formula  space group  system  theory  remark  result  experiment
intermetallic Y2MgPt  Fm-3m  -  r2SCAN meta-GGA  -  mass density 7.11 g/cm³; formation energy ΔEcp relative to the most competing phases 152 meV per atom; cohesive energy (E_coh) 4.54 eV per atom; density of states at the Fermi level 0.42 per eV per atom  -
hexagonal CdTe  -  -  WC  -  calculated minimum direct band gap 0.654 eV  CdTe (P63mc): band gap 1.47 eV (film, UV-Vis absorption)
Rb2IrTe2 (rubidium iridium telluride)  Immm  -  r2SCAN meta-GGA  -  volume 35.3 A^3/atom  -
zinc-blende ZnS  F-43m  -  r2SCAN+D3(BJ)  -  volume 19.3 A^3/atom  volume 19.09 Å³/atom (diffraction)
CsAuO (cesium gold oxide)  I4/mmm  -  r2SCAN meta-GGA  -  calculated energy band gap 1.64 eV  -
CsBiSe2 (cesium bismuth selenide)  R-3m  on the lattice of TlBiSe2  GGA-PBEsol  -  hole effective mass mh* harmonically averaged over directions 0.558 m_0  -
HfTaSe4  P2/m  sheet, 1 layer  PBE+D3(BJ)  -  cleaving energy 0.53 J/m2  -
RhOCl  Pmmn  -  r2SCAN+rVV10  -  enthalpy of formation -0.85 eV per atom  -
Li2Si3O7  Cmc2_1  -  r2SCAN+rVV10  -  mass density 2.52 g/cm³; formation energy ΔEcp relative to the most competing phases 22 meV per atom; cohesive energy (E_coh) 6.02 eV per atom  -
AlNbC2 (aluminum niobium carbide)  R-3m  -  PET-OMat-S (machine-learned potential)  -  elastic tensor component C44 88.33 GPa; polycrystalline Poisson's ratio ν (Hill average) 0.266; longitudinal sound velocity vl (polycrystalline) 8.540 km/s; polycrystalline shear wave velocity 4.823 km/s; Debye temperature (elastic) 725.4 K  -
I-Cu2WSe4  -  -  HSEsol  -  calculated minimum vertical gap between the valence and conduction bands 2.25 eV; calculated band-gap energy (incl. SOC) 1.96 eV; mass density 6.21 g/cm³; formation energy ΔEcp relative to the most competing phases 31 meV per atom  -
Sc3InN4 (scandium indium nitride)  I4/mmm  -  GGA-PBE  -  volume 11.8 A^3/atom  -
hexagonal La2O2S  P-3m1  at 4 GPa  HSE06@PBE  -  calculated energy band gap 4.48 eV  -
alpha-Li2O  -  at 3 GPa  HSE06@PBE  -  calculated minimum direct band gap 7.363 eV  -
RbTaO2F2  P4/mmm  -  r2SCAN+rVV10, harmonic  -  lowest zone-centre optical mode frequency calculated with r2SCAN (negative if imaginary) -63 cm⁻¹; max. phonon frequency at q = 0 (r2SCAN, without NAC) 593 cm⁻¹; min. cell-doubling phonon freq. (r2SCAN, imaginary as negative) -95 cm⁻¹; r2SCAN most negative phonon frequency (0 if no imaginary modes) -95 cm⁻¹; highest frequency in the r²SCAN phonon dispersion 1011 cm⁻¹  -
rock-salt BaS  Fm-3m  +2.4% biaxial strain in the (001) plane, other dimensions held  PBE+D3(BJ)  -  lowest q = 0 optical phonon frequency ν_opt (minus sign if imaginary) 123.7 cm⁻¹  -
Sn6SiO8  F-43m  -  r2SCAN+rVV10  -  calculated energy band gap 1.60 eV  -
Li2PbO3 (lithium lead oxide)  C2/c  -  HSE06 hybrid DFT  -  static dielectric constant κ 32.6  -
NaThGeH  P-6m2  -  r2SCAN meta-GGA  -  volume 18.5 A^3/atom  -
InGa2Se3 (indium gallium selenide)  C2/m  -  r2SCAN+rVV10 with independent particles and HSE06's gap, where absorption reaches 1 per μm  -  absorption onset (α = 1 μm⁻¹) 2.11 eV  -
CsBiTa2O7 (cesium bismuth tantalum oxide)  Pmc2_1  -  HSE06 with spin-orbit coupling  -  Eg (HSE06+SOC) 4.58 eV; VBM spin splitting (HSE06) 0.000 meV; HSE06 spin-splitting energy ΔE at the CBM 0.000 meV; HSE06 VBM valley splitting 0.000 meV; HSE06 lowest direct band gap minus fundamental band gap, both including spin–orbit coupling 0.00 eV  -
Pb2CdS3 (lead cadmium sulfide)  P-3m1  -  GGA-PBEsol  -  Debye temperature (elastic) 221.6 K  -
LiTi2Cl6 (lithium titanium chloride)  P-1  -  r2SCAN+U+rVV10  -  enthalpy of formation -1.92 eV per atom  -
⅓ Cl + ⅓ F + ⅓ H on the Si face of 3C-SiC(111) at +3% strain  -  -  Ours   (LDA)  counted from the hydrogen-terminated face  additional surface stress 0.0476 N/m  -